Computed values

Au2BaGeSe2S2 (C2, monoclinic) by HSE06 + SOC => intrinsic Seebeck coefficient along the direction of highest electrical conductivity at 900 K 216 uV/K, thermopower S at 900 K (undoped, direction of second-highest electrical conductivity) -68 uV/K, S (undoped, third-best conducting axis, 900 K) -512 uV/K
SmSbO4 (P21/c) by r2SCAN => ion-clamped dielectric constant 4.11, ionic part of the relative permittivity 10.6, refractive index 2.03, refractive index anisotropy (Δn) 0.056, R (below Eg) 0.115, electronic polarizability 9.46 Å³ per formula unit
BiTlI4 (C2/c, monoclinic) by r2SCAN+rVV10 => ΔEf -0.6 eV/atom
Mg2ScIn (P4/mmm) by PBEsol => ΔEf -0.3 eV/atom
La2SeS2 (Immm, orthorhombic) by r2SCAN and r2SCAN+rVV10 => static dielectric constant 13
NbMnCa2O6 (P2_1/m, monoclinic) by r2SCAN+U => mean Bader basin volume V_Bader of Ca 11.4 Å³, mean Bader basin volume V_Bader of Mn 8.1 Å³, mean Bader basin volume V_Bader of Nb 8.7 Å³, mean Bader basin volume V_Bader of O 13.0 Å³
Y2Co7 (R-3m) by r2SCAN => μ_0M_s 0.92 T; vs experiment: Y2Co7 (phase not stated): saturation moment per atom = 0.822 μB
YScRu4 (F-43m) by r2SCAN + SOC => m_orb(Sc) for M ∥ a -0.002 Bohr magnetons, m_orb(Ru) for M ∥ a 0.019 Bohr magnetons
zincblende gallium arsenide, substitutional lead on the gallium site by r2SCAN with HSE06 band edges => emission bandwidth at room temperature for hole capture by a center of charge 0 0.20 eV
YScAs2O8 (I-4m2, tetragonal), at 300 K by r2SCAN => median mean free path of heat-carrying phonons 27 nm, median group speed of heat-conducting phonon modes 3.5 km/s, median heat-carrier lifetime 6.8 ps
NpAcCs2Se4 (P2/m, monoclinic), 237Np Mössbauer resonance by r2SCAN+rVV10 => isomer shift at Np nuclei (NpAl2 standard) 25 mm/s
Al4Y4O11 (P1, triclinic) by r2SCAN => Y 4d orbital occupancy per atom 1.3, occupied Y 4d band centre relative to the VBM -5.63 eV, Al 3p orbital occupancy per atom 0.8, occupied Al 3p band centre relative to the VBM -6.33 eV, O 2p orbital occupancy per atom 5.1, occupied O 2p band centre relative to the VBM -5.64 eV
GaPtCe (Pnma, orthorhombic) by r2SCAN => mean Bader basin volume V_Bader of Ce 20.1 Å³, mean Bader basin volume V_Bader of Pt 25.9 Å³, mean Bader basin volume V_Bader of Ga 16.3 Å³
diamond cubic silicon (Fd-3m, cubic), monovacancy neighboring the fluorine interstitial by r2SCAN => Eb for Va(Si)⁰ + F(i)⁺¹ → (Va(Si)–F(i))⁺¹ (> 0 is attractive) 2.30 eV, Eb for Va(Si)⁻¹ + F(i)⁺¹ → (Va(Si)–F(i))⁰ (> 0 is attractive) 2.56 eV, Eb for Va(Si)⁰ + F(i)⁻¹ → (Va(Si)–F(i))⁻¹ (> 0 is attractive) 2.51 eV
ScSbO4 (Cmmm), electrons by r2SCAN + SOC => maximum PF/τ at 900 K with a Seebeck coefficient of at least 100 μV/K in magnitude 14 ×10¹⁰ W/(m K² s)
Rb2Se2 (P-62m, hexagonal), substitutional bromine on the selenium site by HSE06 (remark: further charges may be stable) => trap level Et − Ev (+1/0) 0.68 eV, trap depth Ec − Et (+1/0) 1.19 eV, trap level Et − Ev (0/−1) 0.72 eV, trap depth Ec − Et (0/−1) 1.15 eV
Al0.55Hf0.4Sr0.05O1.675 glass by r2SCAN+rVV10 (remark: a learned potential made the glass) => electronic dielectric constant 3.49, relative permittivity εr (static) 13.0
Pm-3n Mo3Si(100) on P-6m2 WC(11-20) by r2SCAN+rVV10 => ideal work of separation 5.74 J/m², shortest interatomic distance across the interface 1.98 Å, Φ(film) − Φ(substrate) -0.680 eV
KDyTe2 (R-3m) by r2SCAN => ΔEf -1.7 eV/atom
HfMg2Sc2 (I4/mmm, tetragonal) by r2SCAN => B0 57 GPa
PbSiO3 (lead metasilicate) (Pm-3m, cubic), -1.5% biaxial strain in the (001) plane by BLYP => atomic volume 11 Å³/atom; vs experiment: unstrained PbSiO3 (P2/c): volume = 14.93 Å³/atom (diffraction)
Cs3Re4O16P3 (P-43m, cubic) by r2SCAN => bulk/shear modulus ratio 2.08, speed of sound (longitudinal) 4.45 km/s, sound velocity vT (shear mode) 2.41 km/s, Debye-averaged speed of sound 2.69 km/s, Debye temperature TD 308 K, minimum lattice thermal conductivity 0.76 W m⁻¹ K⁻¹
ScNbO4 (scandium niobate) (Pnc2, orthorhombic) by r2SCAN => bulk/shear modulus ratio 2.40, speed of sound (longitudinal) 7.39 km/s, sound velocity vT (shear mode) 3.83 km/s, Debye-averaged speed of sound 4.28 km/s, Debye temperature TD 562 K, minimum lattice thermal conductivity 1.6 W m⁻¹ K⁻¹
LaAgC2O6 (C2/c, monoclinic) by an estimate of Ce³⁺'s light (PBEsol ΔSCF and a learned potential's force constants) => predicted Stokes shift ΔS of the Ce³⁺ activator 0.21 eV, est. emission FWHM per band (Ce³⁺ doublet, 300 K) 200 meV
AlPt6Ni5 (C2/m, monoclinic) by r2SCAN => Ni–Pt nearest-neighbor distance 2.61 Å, Pt–Al nearest-neighbor distance 2.62 Å
ScTbRb2Te4 (P2/m, monoclinic), vacant rubidium site, site 1a at 0 0 0 by r2SCAN+rVV10 with HSE06 band edges (remark: further charges may be stable) => unpaired-electron count n_unp at a net charge of 0 1, unpaired-electron count n_unp at a net charge of -1 0.00
ordered Ba0.2Ca0.8Te (C2/m, monoclinic), holes in the valence band by HSE06 + SOC => (S²σ/τ)_max at room temperature 5.1 ×10¹⁰ W/(m K² s), (S²σ/τ)_max at T = 600 K 13 ×10¹⁰ W/(m K² s), (S²σ/τ)_max at T = 900 K 22 ×10¹⁰ W/(m K² s)
V2MnTl2Te6 (C2/m, monoclinic) by r2SCAN+rVV10 => Mn-projected spin moment magnitude from a calculation with spin-orbit coupling 3.86 Bohr magnetons, V-projected spin moment magnitude from a calculation with spin-orbit coupling 2.11 Bohr magnetons, Te-projected spin moment magnitude from a calculation with spin-orbit coupling 0.15 Bohr magnetons, net spin magnetic moment including spin–orbit interaction 7.39 μB per formula unit
Al7Te10 (R32, rhombohedral) by r2SCAN and r2SCAN+rVV10 => max. polar LO freq. 378 cm-1
GaIBr (C2/m, monoclinic) by rVV10 => hole effective mass mh* harmonically averaged over directions 0.707 m_0, shear modulus (VRH average) 6.76 GPa, VRH Young's modulus 17.48 GPa, maximum phonon frequency at Γ (simulation cell) 275.5 cm-1, Poisson's ratio (Voigt–Reuss–Hill average) 0.292
TcCuTlBr6 (P312, trigonal) by r2SCAN+rVV10 => ΔEf -0.6 eV/atom
Cr2MnFeAl2 (P4mm) by r2SCAN => mean Bader basin volume V_Bader of Cr 14.1 Å³, mean Bader basin volume V_Bader of Mn 15.3 Å³, mean Bader basin volume V_Bader of Fe 15.9 Å³, mean Bader basin volume V_Bader of Al 11.2 Å³